Computed values

When Cu2Ni15Ca2 in R-3m is calculated with r2SCAN, the magnetization M is 0.45 μ_B/atom.

When CMo2 in P-3m1 is calculated with LDA (remark: without LO-TO splitting), the top zone-centre optical mode is 637 1/cm.

We ran r2SCAN+SOC on Hf3PN6 in Cmc21 (remark: The undoped crystal's own electrons and holes change the coefficient by 10 μV/K or more up to 10²¹ per cm³ at 300 K, up to 10²¹ at 600 K and up to 10²¹ at 900 K, and the second set's often at heavier doping and lower temperature too. Those values, of which some even have their sign reversed, hang on the overlap, and on giving electrons and holes the same relaxation time. r2SCAN can close a real gap. HSE06 gives these bands no gap) and found that its thermopower of the undoped material at 300 K assuming DOS-proportional scattering is -13 μV K⁻¹, its thermopower of the undoped material at 600 K assuming DOS-proportional scattering is -22 μV K⁻¹ and its thermopower of the undoped material at 900 K assuming DOS-proportional scattering is -29 μV K⁻¹.

We ran r2SCAN with HSE06 band edges on H at an interstitial site (H_i) in Mg2Si2AsP3 in C2 and found that its (1+/1-) CTL above the VBM is 1.39 eV and its (1+/1-) CTL below the CBM is 0.54 eV.

When FeCrW2Mn12 in Imm2 is calculated with MACE-MPA-0 (machine-learned potential), the incompressibility is 136 GPa.

When Bi2K2Rb3Cs in P3m1 is calculated with r2SCAN+rVV10 shifted to the HSE06 gap, the ordinary index no at 589 nm (E ⊥ c) is 2.19 and the index of refraction for c-polarized light (589 nm) is 2.38.

We ran r2SCAN on GaRhV2 in I4/mmm and found that its density of electronic states at εF is 0.38 per eV per atom.

We ran r2SCAN+rVV10 on the (10-10) surface of BaCuBi in P63/mmc (ending in Cu (out of CuBi) over Bi (out of CuBi) and 2 Ba) and found that its E_surf is 0.74 J/m2.

We ran r2SCAN on IrPdCuAl in F-43m and found that its min. optical phonon freq. at Γ (imag. as negative) is 157.7 1/cm.

When RuNi4Nb in F-43m is calculated with r2SCAN, the incompressibility is 244 GPa.

We ran r2SCAN on RhNi2Se4 in P-1 and found that its bare plasma frequency ωpl is 2.77 eV, its root-mean-square Fermi velocity is 3.30 ×10⁵ m/s, its electrical resistivity times electron MFP is 23.1 ×10⁻¹⁶ Ω m², its plasma frequency along the direction where it is lowest is 2.37 eV, its maximum plasma energy ħω_p is 3.00 eV and its ρ × λ (best axis) is 19.6 ×10⁻¹⁶ Ω m².

We ran PBEsol on WSc6O12 in R-3 (+5.4% shear strain between [1-100] and [0001]) (remark: without LO-TO splitting) and found that its top zone-centre optical mode is 827 1/cm.

When NbTbSi in P4/nmm is calculated with PET-OMat-S (machine-learned potential), the volume is 21.1 Å3/atom.

We ran r2SCAN on RbAlF4 in Pmmn and found that its constant-volume specific heat (Cv, 298 K) is 0.643 kJ/(kg K).

When VNa3OS3 in Cmc21 is calculated with r2SCAN, the powder SHG coefficient is 5.16 pm/V, the d_max for E(2ω) ∥ E(ω) is 7.09 pm/V and the Miller δ is 0.228 pm/V.

When HfCuKS3 in Cmcm is calculated with r2SCAN+rVV10, the calculated energy band gap is 0.95 eV. As measured, it has an optical gap of 1.7 eV (roughly, at an unstated temperature, by diffuse reflectance, on a powder).

When a Ca vacancy (VCa) in ThCa2Si8O20 in I422 (in the growth that favours it most) is calculated with r2SCAN with HSE06 band edges (remark: further charges may be stable), the defect formation enthalpy with the Fermi energy at midgap is 1.65 eV.

We ran r2SCAN on Zr4PN2 in Cmcm and found that its number of electrons per f.u. not assigned to any atom is 0.06.

We ran r2SCAN on Zn4CuPt3Ba2 in P-4m2 and found that its Im ε_inter at ħω = 3 eV is 9.9 and its Im ε_inter at ħω = 5 eV is 4.3.

We ran r2SCAN on LaOHSe in P21/m and found that its electric field gradient Vzz at La is 6.83 ×10²¹ V/m², its quadrupole asymmetry parameter for lanthanum is 0.31, its magnitude of the La quadrupole coupling constant is 34.0 MHz, its highest zero-field quadrupole resonance frequency of the La nuclei is 7.22 MHz, its electric field gradient Vzz at O is 11.5 ×10²¹ V/m² and its quadrupole asymmetry parameter for oxygen is 0.03.

When rhombohedral InSe(0001) deposited on InP(111)B is calculated with r2SCAN+rVV10 with HSE06 band edges, the valence-band edge of InSe above that of InP is -0.90 eV and the conduction-band edge of InSe above that of InP is -1.16 eV.

When CePb2Cl8 in C2/m is calculated with r2SCAN+rVV10 shifted to the HSE06 gap, the index of refraction for b-polarized light (589 nm) is 2.11, the n(589 nm) at 41° from c is 2.14 and the principal refractive index at 589 nm (23° from a) is 2.28.

We ran MACE-MPA-0 (machine-learned potential) on VFeSc2O6 in R3 and found that its min. optical phonon freq. at Γ (imag. as negative) is 151.6 1/cm.

We ran r2SCAN on Rh3MgC in Pm-3m and found that its R(450 nm) is 53 %, its R(550 nm) is 63 %, its R(633 nm) is 59 % and its R(650 nm) is 58 %.

When Lu2O3(100) deposited on PtS(101) is calculated with r2SCAN+rVV10 with HSE06 band edges, the valence-band edge of Lu2O3 above that of PtS is -2.10 eV and the conduction-band edge of Lu2O3 above that of PtS is 2.05 eV.

When InAg2La5 in I4/mcm is calculated with r2SCAN, the logarithmic volume derivative of the magnetic moment is 4.44 and the inverse volume compressibility is 40.6 GPa.

We ran r2SCAN, for the best-conducting or the mean polarisation on Hf6O in R-3 (remark: above a zero of ε1 at 0.22 eV that is too damped to count) and found that its ħω_p of the lowest plasmon (most conductive polarisation or polarisation average) is 16.20 eV.

We ran HSE06+D3 on monoclinic NiP2 in C2/c (remark: D3 may have made this false) and found that its enthalpy of formation is -0.56 eV per atom. Experiment gives it a formation enthalpy of -30.9 kcal/mol (298 K).

We ran r2SCAN+rVV10 with HSE06 band edges on SnO(001) deposited on Bi4Ge3O12(100) and found that its valence-band edge of SnO above that of Bi4Ge3O12 is 3.00 eV.

When a Sb2TeSe2(0001)/Mg3Sb2(10-11) stack is calculated with r2SCAN+rVV10, the work of separation is 0.36 J/m2 and the minimum distance across the interface d_min is 3.00 Å.

We ran r2SCAN on RhNi2Zr5 in I4/mcm and found that its volume is 18.6 Å3/atom.

When MnV2Si6(201) surface in C222 is calculated with r2SCAN, the E_surf is 1.91 J/m2.